DFT results

1. Y2Pt9Cu (P4/mmm): DFT (r2SCAN) average Bader volume of Y 12.0 Å3, average Bader volume of Pt 17.9 Å3, average Bader volume of Cu 10.2 Å3
2. CrNpF6 (R-3): r2SCAN+U E_hull 87 meV atom⁻¹, ρ 5.56 g/cm³, formation energy per atom including spin-orbit coupling -3.523 eV atom⁻¹
3. Li2TlBiCl6 (R-3): r2SCAN+rVV10 average Bader volume of Li 3.7 Å3, average Bader volume of Tl 33.0 Å3, average Bader volume of Bi 20.0 Å3, average Bader volume of Cl 32.2 Å3
4. CsIn2PuI6 (P1): r2SCAN+U NN Pu–I separation 3.10 Å, NN In–I separation 3.33 Å, NN Cs–I separation 3.81 Å
5. Ta6Cr5Mn (Immm): DFT (r2SCAN) C44 68.4 GPa, C55 125 GPa, C66 68.9 GPa
6. TaCl4 (C2/m): r2SCAN+rVV10 K/μ 1.77, speed of longitudinal sound waves 2.81 km s⁻¹, transverse elastic wave velocity vt 1.59 km s⁻¹, average sound velocity 1.77 km s⁻¹, Debye temperature θD 182 K, minimum lattice thermal conductivity 0.40 W/(m K)
7. substitutional Se on the Si site at the WSi2(110)/Si(001) interface, 1.12×10¹⁴ per cm²: hybrid DFT (HSE06) (remark: an idealized interface; the same calculation in r2SCAN failed its lab check) barrier height for electrons (ΦB,n) 0.74 eV, p-type SBH 0.41 eV
8. amorphous C40Si36N24 at 2.122 g/cm³: r2SCAN+rVV10 (remark: a learned potential made the glass; this method failed its lab check; its conductivities tend to be low) thermal conductivity (Allen-Feldman, 100 K) 0.394 W/(m K), thermal conductivity (Allen-Feldman, 150 K) 0.604 W/(m K), thermal conductivity (Allen-Feldman, 200 K) 0.751 W/(m K), thermal conductivity (Allen-Feldman, 250 K) 0.853 W/(m K), thermal conductivity (Allen-Feldman, 400 K) 1.01 W/(m K), thermal conductivity (Allen-Feldman, 500 K) 1.06 W/(m K)
9. FrCoVF6 (C2/m): r2SCAN+U mean atomic spin moment of cobalt including its induced spin density 3 Bohr magnetons
10. ScAl (P4): DFT (r2SCAN) ρ 3.09 g/cm³, energy above the convex hull of competing phases 43 meV atom⁻¹, cohesive energy (E_coh) 4.24 eV atom⁻¹, electronic density of states at the Fermi level N(EF) 0.50 per eV per atom
11. monoclinic Pt3Si, -3% biaxial strain in the (100) plane: hybrid DFT (HSE06) average DOS within approximately ±0.2 eV of the Fermi level 0.167 states/eV per atom, energy relative to the unstrained structure 28.83 meV atom⁻¹, mean in-plane stress σ∥ (positive = tensile) -9.859 GPa
12. SrPt4Si4 (I422): DFT (r2SCAN) mean net atomic charge of Sr from Bader analysis 1.49 e, mean net atomic charge of Pt from Bader analysis -1.56 e, mean net atomic charge of Si from Bader analysis 1.19 e
13. K2CaMnCl6 (R-3): r2SCAN+U+rVV10 shifted to the HSE06 gap refractive index n (λ → ∞) 1.67, high-frequency dielectric constant 2.79, real part of the complex refractive index at 589 nm 1.69, long-wavelength Δn 0.011, birefringence Δn at 589 nm 0.012, Abbe number 45
14. InSbO4 (Cmmm): DFT (r2SCAN) hole eff. mass (a direction) 1.2 m₀, hole effective mass along c 2.0 m₀, mh* along b 2.3 m₀
15. Hf2CuSi4 (Cmcm), neutral Si vacancy (VSi), site 4c at 0 0.48 0.25, Si-rich: DFT (r2SCAN) formation energy of the unrelaxed defect 1.47 eV, net moment change 0.0 Bohr magnetons
16. PdSeO4 (C2/c), Pd vacancy: r2SCAN with HSE06 band edges (remark: further charges may be stable) trap level Et − Ev (−/2−) 2.08 eV, trap depth Ec − Et (−/2−) 1.22 eV
17. CrPd5P (P4/mmm), neutral P vacancy (VP), 28-atom cell, from the pure elements: r2SCAN+rVV10 defect formation energy 3.33 eV
18. InAs0.0625P0.9375/In0.875Ga0.125P on InP(001): HSE06 with spin–orbit coupling CBO (second layer − the first layer) 0.038 eV, VBO (first layer − the second layer) -0.003 eV, calculated band gap of the first layer 1.309 eV, calculated band gap of the second layer 1.345 eV
19. Au3AgZn4 (R-3m): MS-B86bl average DOS within approximately ±0.2 eV of the Fermi level 0.236 states/eV per atom
20. Sc3Mg12Ag (P4/mmm): DFT (r2SCAN) net magnetization 0.00 μB per atom
21. CdAs (Pbca): DFT (r2SCAN) K/μ 2.22, speed of longitudinal sound waves 3.80 km s⁻¹, transverse elastic wave velocity vt 2.02 km s⁻¹, average sound velocity 2.25 km s⁻¹, Debye temperature θD 233 K, minimum lattice thermal conductivity 0.52 W/(m K)
22. Nb4C2BiAs (P-6m2): DFT (r2SCAN) principal component of the electric field gradient at the carbon site 0.32 ×10²¹ V/m², carbon electric field gradient (EFG) asymmetry parameter 0.00, principal component of the electric field gradient at the bismuth site -43.5 ×10²¹ V/m², bismuth electric field gradient (EFG) asymmetry parameter 0.00, unsigned quadrupole coupling constant (QCC) of Bi 444 MHz, frequency of the uppermost Bi NQR line 74.0 MHz
23. Tl3Pb2NpSe6 (C2/m): r2SCAN+rVV10 E(VB) − E(VB−1) in the spin channel of the valence-band maximum 0.00 eV
24. ScRh3Si7 (R-3c): DFT (r2SCAN) reflectance at 450 nm 50 %, reflectance at 550 nm 50 %, reflectance at 633 nm 49 %, reflectance at 650 nm 49 %
25. Ba3PbO (Imma): DFT (r2SCAN) atomic volume 33.1 Å³ per atom; vs measured: Ba3PbO (Pm-3m): volume 32.54 Å³/atom (diffraction)
26. ordered Sc0.5Ga0.125Al0.375N (R3m): DFT (r2SCAN) (remark: without LO-TO splitting) highest Γ-point phonon frequency 761 cm⁻¹
27. Mg6GaBi (Amm2): DFT (r2SCAN) electronic density of states at the Fermi level N(EF) 0.30 per eV per atom
28. CuMnAs(100) [P4/nmm]/silicon triboride (110) [Imma]: r2SCAN+rVV10 shortest interfacial contact distance 2.07 Å, interface dipole Δ -0.06 eV
29. Sn2AsTe (R-3m): r2SCAN+rVV10 occupied As 4p band centre relative to EF -3.21 eV, Te 5s orbital occupancy per atom 1.8, occupied Te 5s band centre relative to EF -11.44 eV, Te 5p orbital occupancy per atom 4.2, occupied Te 5p band centre relative to EF -3.03 eV
30. NbTi2Mo2S10 (Cm): r2SCAN+D3(BJ) average DOS within approximately ±0.4 eV of the Fermi level 0.469 states/eV per atom
31. TlSmP2Se6 (P21): r2SCAN+rVV10 average Bader volume of Tl 29.6 Å3, average Bader volume of Sm 18.7 Å3, average Bader volume of P 14.7 Å3, average Bader volume of Se 30.8 Å3
32. Ba2Ag2NpS5 (C2/m): r2SCAN+rVV10 E_hull 0.0 meV atom⁻¹, cohesive energy (E_coh) 4.76 eV atom⁻¹, ρ 5.88 g/cm³, formation energy per atom including spin-orbit coupling -1.629 eV atom⁻¹